Calculated properties

- monoclinic ordered Ba0.5Sr1.5NBr (Pm, No. 6): PET-OMAD-S (machine-learned potential) transverse wave speed c_T in a polycrystalline solid 2.290 km/s, Θ_D (elastic) 259.3 K
- tetragonal ordered Sc0.5In0.5N (P4/mmm, No. 123): PBEsol transverse wave speed c_T in a polycrystalline solid 4.301 km/s, Θ_D (elastic) 621.5 K
- rhombohedral ZrTa2B6 (zirconium tantalum boride) (R-3m, No. 166): PET-OMAD-S (machine-learned potential) transverse wave speed c_T in a polycrystalline solid 4.369 km/s, Θ_D (elastic) 682.1 K
- cubic Li4Zn4PN3 (P-43m, No. 215): LDA transverse wave speed c_T in a polycrystalline solid 3.802 km/s, Θ_D (elastic) 573.2 K
- dolomite CaMgC2O6: PBEsol transverse wave speed c_T in a polycrystalline solid 3.992 km/s, Θ_D (elastic) 603.5 K; vs experimental value: transverse speed of sound 4.23 km/s (dolomite), Debye temperature 602.5 K (single crystal, 298 K, from elastic constants, Hill average from single-crystal elastic constants, ultrasonic pulse)
- tetragonal B3N2As (I-4m2, No. 119), (001) biaxial strain, ε = +1.6%: PBEsol transverse wave speed c_T in a polycrystalline solid 6.853 km/s, Θ_D (elastic) 1107 K
- tetragonal ordered AlP0.25As0.25Sb0.5 (I-42m, No. 121): PBEsol transverse wave speed c_T in a polycrystalline solid 3.021 km/s, Θ_D (elastic) 341.2 K
- cubic SrLa3 intermetallic (Pm-3m, No. 221): PET-OMAD-S (machine-learned potential) transverse wave speed c_T in a polycrystalline solid 1.149 km/s, Θ_D (elastic) 114.9 K
- tetragonal ordered Hf0.5Zr0.5C (P4/mmm, No. 123): PET-OMAD-S (machine-learned potential) transverse wave speed c_T in a polycrystalline solid 3.884 km/s, Θ_D (elastic) 552.1 K
- monoclinic PtCuAl2 intermetallic (P2/m, No. 10): PBE transverse wave speed c_T in a polycrystalline solid 2.446 km/s, Θ_D (elastic) 336.0 K
- monoclinic ordered TaAs0.75P0.25 (C2, No. 5): PBEsol transverse wave speed c_T in a polycrystalline solid 3.012 km/s, Θ_D (elastic) 390.4 K
- ScAlN2 (P4/nmm), +0.8% biaxial strain in the (001) plane: PBEsol transverse wave speed c_T in a polycrystalline solid 6.334 km/s, Θ_D (elastic) 965.8 K
- cubic ordered Cs0.25Rb0.75I (Pm-3m, No. 221): PET-OMAD-S (machine-learned potential) transverse wave speed c_T in a polycrystalline solid 1.099 km/s, Θ_D (elastic) 98.74 K
- In2GaN3 (P-3m1), +1% biaxial strain in the (0001) plane: PBEsol transverse wave speed c_T in a polycrystalline solid 3.194 km/s, Θ_D (elastic) 468.8 K
- cubic IrPd3 intermetallic (Pm-3m, No. 221): PET-OMAD-S (machine-learned potential) transverse wave speed c_T in a polycrystalline solid 2.523 km/s, Θ_D (elastic) 346.2 K
- monoclinic ordered NaInSe1.5S0.5 (Cm, No. 8): PET-OMAD-S (machine-learned potential) transverse wave speed c_T in a polycrystalline solid 2.237 km/s, Θ_D (elastic) 260.0 K
- antifluorite Mg2Si, ε_[111] = +3%, uniaxial: PBEsol transverse wave speed c_T in a polycrystalline solid 4.749 km/s, Θ_D (elastic) 559.4 K; vs experimental value: unstrained Mg2Si (Fm-3m): Debye temperature 578 K (from elastic constants, from measured elastic constants)
- BaCO3 (R3m), +3% uniaxial strain along [0001]: PBEsol transverse wave speed c_T in a polycrystalline solid 2.338 km/s, Θ_D (elastic) 314.9 K
- Rb4ClF3 (Pm-3m): PBEsol+D3 transverse wave speed c_T in a polycrystalline solid 1.952 km/s, Θ_D (elastic) 218.8 K